Simulation summary

formula, space group, case, theory, result, experiment
ReSTe, No. 216, "substitutional Cu impurity at the Re site, 1 in 16", r²SCAN, lattice constant a 10.18 Å; mean distance from the doped site to its 3 nearest neighbours 2.384 Å; change in volume per atom 1.242 %, -
Zn₂PN₃, No. 36, -, r2SCAN0, lattice constant a 9.312 Å; lattice constant b 5.431 Å; lattice constant c 4.894 Å, "a = 9.418, b = 5.44, c = 4.948 Å (powder X-ray diffraction, on the paper's own axes)"
kyanite (Al₂SiO₅), No. 2, "substitutional Fe impurity at the Si site (site 2 of 2), 1 in 4", HSE, lattice constant a 5.580 Å; lattice constant b 7.148 Å; lattice constant c 7.948 Å; mean distance from the doped site to its 4 nearest neighbours 1.774 Å; change in volume per atom 2.009 %, -
Tl3FeCl5, Fmmm, -, GGA-PBEsol, lattice constant a 11.56 Å; lattice constant b 11.56 Å; lattice constant c 14.49 Å, -
MgNiP, P4/nmm, -, r²SCAN, lattice constant a 3.778 Å; lattice constant c 5.875 Å; density 4.514 g/cm³; mean distance to the nearest neighbour 2.409 Å, -
B2 AlRu, -, "substitutional Lu impurity at the Ru site, 1 in 16", r²SCAN, lattice constant a 3.011 Å; mean distance from the doped site to its 8 nearest neighbours 2.787 Å; change in volume per atom 2.872 %, -
Al₃AsSb₂, No. 44, at 3 GPa, r²SCAN, lattice constant a 4.191 Å; lattice constant b 12.57 Å; lattice constant c 5.917 Å; density 4.253 g/cm³; mean distance to the nearest neighbour 2.501 Å; shortest distance from As to its first shell of neighbours 2.433 Å, -
alpha-SnO, P4/nmm, -, LAK, lattice constant a 3.851 Å; lattice constant c 5.571 Å, "a = 3.8, c = 4.84 Å (tetragonal)"
ordered Hg₀.₃₇₅Zn₀.₆₂₅S₀.₆₂₅Se₀.₃₇₅, No. 156, -, r²SCAN, lattice constant a 3.991 Å; lattice constant c 26.70 Å; density 5.977 g/cm³; mean distance to the nearest neighbour 2.416 Å; shortest distance from Zn to its first shell of neighbours 2.320 Å; longest distance from Zn to its first shell of neighbours 2.456 Å, -
mercury indium sulfide (HgIn₂S₄), No. 227, -, r²SCAN, lattice constant a 10.951 Å, a = 10.812 Å (spinel)
Zn2SiO4-V, Imma, +1.5% biaxial strain in the (001) plane, HSE, lattice constant a 5.838 Å; lattice constant b 11.70 Å; lattice constant c 8.281 Å; density 5.234 g/cm³; mean distance to the nearest neighbour 1.796 Å; shortest distance from Si to its first shell of neighbours 1.639 Å, "Zn2SiO4 (Imma): a = 5.74, b = 11.507, c = 8.396 Å (diffraction, on the paper's own axes); unstrained Zn2SiO4 (beta (modified spinel), Imma): density 5.34 g/cm³"
B2PAs, I-42d, -, r²SCAN, lattice constant a 4.659 Å; lattice constant c 9.305 Å; density 4.193 g/cm³; mean distance to the nearest neighbour 1.993 Å; shortest distance from B to its first shell of neighbours 1.968 Å; longest distance from B to its first shell of neighbours 2.067 Å, -
ordered Ge₀.₂₅Si₀.₇₅, No. 160, -, r²SCAN, lattice constant a 3.885 Å; lattice constant c 38.06 Å; density 3.142 g/cm³; mean distance to the nearest neighbour 2.369 Å, -
Cs2MoBr5I, I4mm, -2.25% biaxial strain in the (001) plane, GGA-PBEsol, lattice constant a 7.502 Å; lattice constant c 10.82 Å; density 4.844 g/cm³; mean distance to the nearest neighbour 2.825 Å; shortest distance from Cs to its first shell of neighbours 3.751 Å; longest distance from Cs to its first shell of neighbours 3.798 Å, -
ScAgSn₂ intermetallic, No. 123, -, r²SCAN, lattice constant a 4.541 Å; lattice constant c 4.183 Å; density 7.514 g/cm³; mean distance to the nearest neighbour 3.087 Å, -
AgCu4, C2/m, "Fe substituting for Cu, 1 in 24", r²SCAN, lattice constant a 8.272 Å; lattice constant b 3.694 Å; lattice constant c 5.851 Å; mean distance from the doped site to its 12 nearest neighbours 2.622 Å; change in volume per atom 0.402 %, -